Simulation summary

Within GGA-PBEsol, ZnKAs [No. 194] is found to have a lowest Γ-point phonon frequency excluding acoustic modes (imaginary reported as negative) of 45.50 cm^-1, a coefficient of linear expansion at 300 K averaged over the three principal axes of 21.06 ×10⁻⁶ K⁻¹, an α⊥c(300 K) of 8.688 ×10⁻⁶ K⁻¹, a linear expansion coefficient α∥c at 300 K of 45.79 ×10⁻⁶ K⁻¹, a heat-capacity-weighted average of the mode Grüneisen parameters at 300 K of 1.255 and a heat capacity at constant pressure (300 K) of 73.59 J/(mol K).
As measured, HfSiO4 (I41/amd) has a linear thermal expansion coefficient of 3.6 10⁻⁶/K (298 to 1573 K, XRD). Within PET-OMAD-S (machine-learned potential), HfSiO4 [No. 141] is found to have a lowest Γ-point phonon frequency excluding acoustic modes (imaginary reported as negative) of 145.6 cm^-1, a coefficient of linear expansion at 300 K averaged over the three principal axes of 2.658 ×10⁻⁶ K⁻¹, a heat-capacity-weighted average of the mode Grüneisen parameters at 300 K of 0.671, a heat capacity at constant pressure (300 K) of 101.64 J/(mol K) and an entropy at 298.15 K of 92.22 J/(mol K).
Within PET-OMAD-S (machine-learned potential), CdPbSe2 [No. 166] is found to have a lowest Γ-point phonon frequency excluding acoustic modes (imaginary reported as negative) of 62.76 cm^-1, a coefficient of linear expansion at 300 K averaged over the three principal axes of 21.07 ×10⁻⁶ K⁻¹, a heat-capacity-weighted average of the mode Grüneisen parameters at 300 K of 2.262, a heat capacity at constant pressure (300 K) of 102.20 J/(mol K) and an entropy at 298.15 K of 192.44 J/(mol K).
BAlPSb [No. 156] was studied in GGA-PBEsol, where its lowest Γ-point phonon frequency excluding acoustic modes (imaginary reported as negative) equals 83.97 cm^-1, its coefficient of linear expansion at 300 K averaged over the three principal axes equals 3.626 ×10⁻⁶ K⁻¹, its α⊥c(300 K) equals 3.954 ×10⁻⁶ K⁻¹, its linear expansion coefficient α∥c at 300 K equals 2.972 ×10⁻⁶ K⁻¹, its heat-capacity-weighted average of the mode Grüneisen parameters at 300 K equals 0.583 and its heat capacity at constant pressure (300 K) equals 79.16 J/(mol K).
ScAgO2 [P63/mmc] was studied in GGA-PBEsol, where its lowest Γ-point phonon frequency excluding acoustic modes (imaginary reported as negative) equals 42.77 cm^-1, its coefficient of linear expansion at 300 K averaged over the three principal axes equals 6.404 ×10⁻⁶ K⁻¹, its α⊥c(300 K) equals 9.886 ×10⁻⁶ K⁻¹, its heat-capacity-weighted average of the mode Grüneisen parameters at 300 K equals 1.032, its heat capacity at constant pressure (300 K) equals 81.00 J/(mol K) and its entropy at 298.15 K equals 95.48 J/(mol K).
MgAg2Sc [No. 225] was studied in PET-OMAD-S (machine-learned potential), where its lowest Γ-point phonon frequency excluding acoustic modes (imaginary reported as negative) equals 84.95 cm^-1, its coefficient of linear expansion at 300 K averaged over the three principal axes equals 18.57 ×10⁻⁶ K⁻¹, its heat-capacity-weighted average of the mode Grüneisen parameters at 300 K equals 1.975, its heat capacity at constant pressure (300 K) equals 98.20 J/(mol K) and its entropy at 298.15 K equals 153.28 J/(mol K).
In the lab, FeS2 (Pa-3) shows a linear thermal expansion coefficient of 9.13 10⁻⁶/K (pyrite, 313 K), a Grüneisen parameter of 1.47 (derived from expansion, compressibility and heat capacity), a heat capacity of 62.2 J/(mol K) (pyrite, 298.15 K) and a standard entropy of 52.93 J/(mol K) (pyrite, 298.15 K). Within GGA-PBEsol, pyrite FeS2 [No. 205] is found to have a lowest Γ-point phonon frequency excluding acoustic modes (imaginary reported as negative) of 222.4 cm^-1, a coefficient of linear expansion at 300 K averaged over the three principal axes of 7.223 ×10⁻⁶ K⁻¹, a heat-capacity-weighted average of the mode Grüneisen parameters at 300 K of 1.499, a heat capacity at constant pressure (300 K) of 60.78 J/(mol K) and an entropy at 298.15 K of 49.77 J/(mol K).
In2NP [No. 115] was studied in PET-OMAD-S (machine-learned potential), where its lowest Γ-point phonon frequency excluding acoustic modes (imaginary reported as negative) equals 89.87 cm^-1, its coefficient of linear expansion at 300 K averaged over the three principal axes equals 5.212 ×10⁻⁶ K⁻¹, its heat-capacity-weighted average of the mode Grüneisen parameters at 300 K equals 0.799, its heat capacity at constant pressure (300 K) equals 86.04 J/(mol K) and its entropy at 298.15 K equals 111.72 J/(mol K).
Within PET-OMAD-S (machine-learned potential), MgZnO2 [R3m] is found to have a lowest Γ-point phonon frequency excluding acoustic modes (imaginary reported as negative) of 115.4 cm^-1, a coefficient of linear expansion at 300 K averaged over the three principal axes of 4.719 ×10⁻⁶ K⁻¹, a heat-capacity-weighted average of the mode Grüneisen parameters at 300 K of 0.677, a heat capacity at constant pressure (300 K) of 77.36 J/(mol K) and an entropy at 298.15 K of 75.00 J/(mol K).
Measurements on TaN (hcp) find a linear thermal expansion coefficient of 3.6 10⁻⁶/K. Measurements on TaN (phase not stated) find a linear thermal expansion coefficient of 3.6 10⁻⁶/K (294 to 977 K, approximate), a linear thermal expansion coefficient of 3.6 10⁻⁶/K (300 to 973 K) and a heat capacity of 41.87 J/(mol K) (298.15 K). TaN [No. 194] was studied in PET-OMAD-S (machine-learned potential), where its lowest Γ-point phonon frequency excluding acoustic modes (imaginary reported as negative) equals 134.2 cm^-1, its coefficient of linear expansion at 300 K averaged over the three principal axes equals 4.899 ×10⁻⁶ K⁻¹, its α⊥c(300 K) equals 9.878 ×10⁻⁶ K⁻¹, its linear expansion coefficient α∥c at 300 K equals -5.060 ×10⁻⁶ K⁻¹, its heat-capacity-weighted average of the mode Grüneisen parameters at 300 K equals 1.555 and its heat capacity at constant pressure (300 K) equals 38.22 J/(mol K).
Within PET-OMAD-S (machine-learned potential), PdHfSi [No. 216] is found to have a lowest Γ-point phonon frequency excluding acoustic modes (imaginary reported as negative) of 196.9 cm^-1, a coefficient of linear expansion at 300 K averaged over the three principal axes of 7.742 ×10⁻⁶ K⁻¹, a heat-capacity-weighted average of the mode Grüneisen parameters at 300 K of 1.747, a heat capacity at constant pressure (300 K) of 69.96 J/(mol K) and an entropy at 298.15 K of 93.78 J/(mol K).
Within PET-OMAD-S (machine-learned potential), tetragonal CaSi2 is found to have a lowest Γ-point phonon frequency excluding acoustic modes (imaginary reported as negative) of 103.8 cm^-1, a coefficient of linear expansion at 300 K averaged over the three principal axes of 17.69 ×10⁻⁶ K⁻¹, a heat-capacity-weighted average of the mode Grüneisen parameters at 300 K of 1.751, a heat capacity at constant pressure (300 K) of 68.25 J/(mol K) and an entropy at 298.15 K of 80.97 J/(mol K).
Within GGA-PBEsol, AlBAs2 [No. 115] is found to have a lowest Γ-point phonon frequency excluding acoustic modes (imaginary reported as negative) of 117.6 cm^-1, a coefficient of linear expansion at 300 K averaged over the three principal axes of 4.598 ×10⁻⁶ K⁻¹, an α⊥c(300 K) of 4.591 ×10⁻⁶ K⁻¹, a linear expansion coefficient α∥c at 300 K of 4.614 ×10⁻⁶ K⁻¹, a heat-capacity-weighted average of the mode Grüneisen parameters at 300 K of 0.700 and a heat capacity at constant pressure (300 K) of 81.80 J/(mol K).
ScKO2 [No. 166] was studied in PET-OMAD-S (machine-learned potential), where its lowest Γ-point phonon frequency excluding acoustic modes (imaginary reported as negative) equals 122.7 cm^-1, its coefficient of linear expansion at 300 K averaged over the three principal axes equals 13.09 ×10⁻⁶ K⁻¹, its α⊥c(300 K) equals 12.32 ×10⁻⁶ K⁻¹, its linear expansion coefficient α∥c at 300 K equals 14.62 ×10⁻⁶ K⁻¹, its heat-capacity-weighted average of the mode Grüneisen parameters at 300 K equals 1.552 and its heat capacity at constant pressure (300 K) equals 84.52 J/(mol K).
Experimentally, LuPO4 (I41/amd) has a linear thermal expansion coefficient of 6.2 10⁻⁶/K (zircon, 293 to 1273 K, dilatometer), a linear thermal expansion coefficient of 6 10⁻⁶/K (in the basal plane, 298 to 1273 K, high-temperature powder XRD), a linear thermal expansion coefficient of 7.2 10⁻⁶/K (along c, 298 to 1273 K, high-temperature powder XRD) and a heat capacity of 99.72 J/(mol K) (298.15 K, fit to adiabatic and drop calorimetry). Within GGA-PBEsol, xenotime-type LuPO4 is found to have a lowest Γ-point phonon frequency excluding acoustic modes (imaginary reported as negative) of 112.5 cm^-1, a coefficient of linear expansion at 300 K averaged over the three principal axes of 4.533 ×10⁻⁶ K⁻¹, an α⊥c(300 K) of 4.163 ×10⁻⁶ K⁻¹, a linear expansion coefficient α∥c at 300 K of 5.272 ×10⁻⁶ K⁻¹, a heat-capacity-weighted average of the mode Grüneisen parameters at 300 K of 0.859 and a heat capacity at constant pressure (300 K) of 100.98 J/(mol K).
Zn2MgTe3 [No. 156] was studied in PET-OMAD-S (machine-learned potential), where its lowest Γ-point phonon frequency excluding acoustic modes (imaginary reported as negative) equals 35.24 cm^-1, its coefficient of linear expansion at 300 K averaged over the three principal axes equals 7.546 ×10⁻⁶ K⁻¹, its α⊥c(300 K) equals 10.84 ×10⁻⁶ K⁻¹, its linear expansion coefficient α∥c at 300 K equals 0.952 ×10⁻⁶ K⁻¹, its heat-capacity-weighted average of the mode Grüneisen parameters at 300 K equals 0.731 and its heat capacity at constant pressure (300 K) equals 143.70 J/(mol K).